r2SCAN with HSE06 band edges run on filled skutterudite CeFe₄P₁₂ (space group Im3̄), P vacancy, under the most favorable growth conditions for the defect finished: formation energy at the VBM for charge state +3 = 3.00 eV, formation energy at the VBM for charge state +2 = 2.34 eV, formation energy at the VBM for charge state +1 = 2.75 eV
r2SCAN run on Sc5NiAl4 (space group P4/mmm) finished: width of the energy range where the principal components of Re ε differ in sign = 0.00 eV, absorptive part ε2 of the interband dielectric function averaged from 800 to 2500 nm = 26
HSE06 run on calcium nickel oxide CaNi₂O₄ (space group Pbcm) finished: maximum magnitude of the atomic-sphere moment μ(Ni) = 0.94 μB
r2SCAN with HSE06 band edges run on B₂CS (space group I4̄2d), C antisite on the B site (remark: further charges may be stable) finished: ZPL energy for hole capture by the -1 charge state = 1.63 eV, classical hole capture barrier (q = -1) = 0.02 eV
rMS-RPBEl run on zirconium copper gallium carbide Zr₄CuGaC₂ (space group P6̄m2) (remark: doubtful: it includes the strain energy of another functional's geometry) finished: formation energy per atom = -0.62 eV per atom
r2SCAN+rVV10 with HSE06 band edges run on orthorhombic LaAsTe(001)/orthorhombic Ba₅Sb₄(001) stack finished: conduction band offset (LaAsTe relative to Ba₅Sb₄) = -0.49 eV
r2SCAN run on chalcopyrite BeSnAs₂ finished: max. k_t² = 0.0 %, highest longitudinal piezoelectric charge constant = 0.7 pC/N, largest e33 over all crystal orientations = 0.09 C/m2, max. clamped-film piezoelectric constant e31,f = 0.07 C/m2, maximum longitudinal piezoelectric voltage coefficient = 6.3 mV m/N, maximum energy harvesting figure of merit e31,f²/ε = 0.0 GPa
mBEEF run on indium gallium aluminum antimonide In₃Ga₂AlSb₆ (space group C222) (remark: doubtful: the gap is so narrow that the bands may be crossed or inverted) finished: calculated bandgap = 0.12 eV
r2SCAN run on BiMgMnO6 (space group P-1) finished: hole effective density of states (Nv) at 300 K = 5.1e+19 cm^-3, E(VB) − E(VB−1) in the spin channel of the valence-band maximum = 0.04 eV, absolute energy difference between the majority- and minority-spin VBMs = 0.15 eV
r2SCAN run on Z-phase TaCrN (space group P4/nmm) finished: elastic tensor component C33 = 524.9 GPa, elastic tensor component C44 = 144.1 GPa, Poisson's ratio from the Hill-averaged bulk and shear moduli = 0.249, polycrystalline longitudinal elastic wave velocity vl = 6.818 km/s, polycrystalline transverse sound velocity = 3.942 km/s, elastic-constant Debye temperature TD = 585.4 K
PBEsol run on barium lithium orthosilicate (Li₂BaSiO₄) (space group I4̄2m) finished: cell volume per atom = 12.2 Å3/atom [expt.: Li2BaSiO4 (P63cm): volume = 12.55 Å³/atom (298 K, diffraction)]
r2SCAN+rVV10 run on tetragonal NbP(001)/cubic TaIr₃(100) finished: minimum distance across the interface d_min = 2.43 angstrom